Simulation summary

compound & space group & case & theory & remark & result & experimental value \\
\hline
EuBi$_{2}$S$_{4}$ & Pnma & - & r²SCAN & without LO-TO splitting & highest zone-center phonon frequency 292 cm-1 & - \\
Rb2Ag(SCN)3 & P21/c & - & r²SCAN & - & energy above hull 121 meV/atom; cohesive energy 4.50 eV/atom; density 2.72 g/cm³ & - \\
GeH$_{2}$TeO$_{6}$ & P1 & - & r2SCAN+D4 & - & bulk modulus 66 GPa & - \\
Cu$_{2}$SF & R$\bar{3}$m & - & r²SCAN & - & states at the Fermi level per eV per atom of its element (Cu 3d) 0.70; states at the Fermi level per eV per atom of its element (S 3p) 0.80; states at the Fermi level per eV per atom of its element (F 2p) 0.18 & - \\
HfAg$_{5}$ & P4/mmm & - & PBEsol & doubtful: two programs disagree under PBEsol & refractive index at 193 nm 0.985 & - \\
YSc$_{6}$Zr & P$\bar{6}$m2 & - & r²SCAN & - & interband ε2 (3 eV) 11; interband ε2 (5 eV) 4.0 & - \\
Cs$_{2}$PBr$_{5}$ & I4mm & - & r2SCAN+rVV10 & - & energy above hull 36 meV/atom; cohesive energy 2.78 eV/atom; density 3.88 g/cm³ & - \\
La$_{2}$Au$_{3}$InAl$_{4}$ & P$\bar{4}$m2 & - & r²SCAN & - & formation energy -0.77 eV/atom & - \\
Ba$_{2}$Si$_{3}$O$_{8}$ & P2$_{1}$ & interstitial cadmium atom (Cd$_\text{i}$) & the study of a defect (r2SCAN, against HSE06's band edges) & - & defect's formation energy in mid-gap, under the growth that favours it 2.15 eV; interstitial's formation energy in mid-gap, from its element 2.15 eV & - \\
okayamalite (Ca$_{2}$B$_{2}$SiO$_{7}$) & - & uniaxial strain ε = +2% along [100] & r²SCAN & - & lattice constant c 4.797 Å; density 3.261 g/cm³; mean distance to the nearest neighbour 1.641 Å; shortest distance from B to its first shell of neighbours 1.383 Å; longest distance from B to its first shell of neighbours 1.609 Å; mean transverse strain -0.492 % & unstrained Ca2B2SiO7 (P-421m): a = 7.125, c = 4.818 Å (diffraction) \\
SrB2S3O13 & Pnma & - & r²SCAN & - & nearest neighbours (B–O) 1.41 Å; nearest neighbours (S–O) 1.43 Å; nearest neighbours (Sr–O) 2.54 Å & - \\
Sr$_{6}$Mg$_{2}$In & Fmmm & - & r²SCAN & - & elastic constant (C11) 36.2 GPa; elastic constant (C12) 13.5 GPa; elastic constant (C13) 4.5 GPa; elastic constant (C22) 24.7 GPa; elastic constant (C23) 13.6 GPa; elastic constant (C33) 35.3 GPa & - \\